## triclinic Cs$_2$KEuF$_6$ (P$\bar{1}$, triclinic)
r²SCAN results
net magnetization: 0.60 μB/atom

## triclinic FeGa$_2$Se$_3$S (P1, triclinic)
r²SCAN results
elastic stiffness constant C$_{11}$: 60.3 GPa
elastic stiffness constant C$_{12}$: 30.7 GPa
elastic stiffness constant C$_{13}$: 35.9 GPa
elastic stiffness constant C$_{22}$: 65.0 GPa
elastic stiffness constant C$_{23}$: 33.8 GPa
elastic stiffness constant C$_{33}$: 63.1 GPa

## tetragonal ZrNb$_2$Al$_2$ (P4/mbm, tetragonal)
r²SCAN results
G-modulus: 97.2 GPa
E-modulus: 238 GPa
Poisson's coefficient ν: 0.23
density ρ: 6.07 g/cm^3
bulk modulus B: 145 GPa
universal elastic anisotropy (A$_U$): 0.19

## monoclinic Rb$_2$CaNpO$_4$ (P2/m, monoclinic)
r²SCAN+U results
Np local moment: 2.59 μ_B

## monoclinic AlTaO$_4$ (C2/m, monoclinic), temp. 300 K
r²SCAN results
a-axis phonon thermal conductivity κ$_{ph}$: 15 W/(m K)
lattice thermal conductivity along the b axis: 23 W/(m K)
lattice part of the thermal conductivity along c: 15 W/(m K)
experiment: thermal conductivity = 3.9 W/(m K) (polycrystal, 94.5% dense, 298 K, laser flash with DSC heat capacity)

## CaSiF6·2H2O (No. 14)
r²SCAN results
E_above_hull: 0.0 meV per atom
E$_{coh}$ per atom: 4.55 eV per atom
density ρ: 2.70 g/cm^3

## NbVPt6 (P4/mmm)
r²SCAN results
Nb local moment: 0.13 μ_B
V local moment: 1.98 μ_B

## triclinic K$_2$H$_2$C(OH)$_2$ (P$\bar{1}$, triclinic)
r²SCAN+rVV10 results
G-modulus: 5 GPa
E-modulus: 15 GPa

## rhombohedral Hf$_2$AuAl$_3$ (R$\bar{3}$m, rhombohedral)
r²SCAN results
bare plasma frequency ω$_{pl}$: 3.81 eV
rms band velocity at the Fermi level: 4.72 ×10⁵ m/s
resistivity–mean free path product (ρλ): 16.9 ×10⁻¹⁶ Ω m²
min. plasma freq.: 3.69 eV
plasma frequency along the direction where it is highest: 4.03 eV
resistivity × MFP along the best axis: 15.5 ×10⁻¹⁶ Ω m²

## PbCl2-type CaF$_2$, Cu in an interstitial position (Cu$_{\mathrm{i}}$), growth conditions most conducive to defect formation
r²SCAN with HSE06 band edges results
remark: further charges may be stable
formation energy with the Fermi level at midgap: 4.11 eV

## monoclinic YPdAl (P2$_1$/m, monoclinic)
r²SCAN results
electronic density of states at the Fermi level N(E$_F$): 0.51 per eV per atom

## Zr$_2$InN MAX phase
r²SCAN results
SC gap: 0.083 meV
λ$_L$: 63 nm
coherence length ξ: 850 nm
renormalized Sommerfeld coefficient γ$_0$(1 + λ$_{ep}$): 5.5 mJ/(K² mol of formula units)
density of states at the Fermi level for both spins: 0.41 per eV per atom
ω$_p$: 3.7 eV

## kyanite (Al$_2$SiO$_5$), negative charge carriers (e⁻)
r²SCAN+SOC results
S (900 K, doping 1e+18 cm⁻³): -525 uV/K
S (900 K, doping 1e+19 cm⁻³): -328 uV/K
S (900 K, doping 1e+20 cm⁻³): -148 uV/K

## monoclinic Hg$_4$At$_3$Br$_5$ (Cm, monoclinic)
r²SCAN+D3(BJ) results
formation enthalpy: -0.63 eV per atom

## hexagonal WNiB (P$\bar{6}$2m, hexagonal)
r²SCAN results
density ρ: 13.65 g/cm^3
E$_{coh}$ per atom: 6.55 eV per atom
total density of states (TDOS) at E$_F$: 0.577 per eV per atom

## Aurivillius-phase SrBi2Ta2O9 (Cmc21)
r²SCAN results
CBM effective mass: 0.56 m_0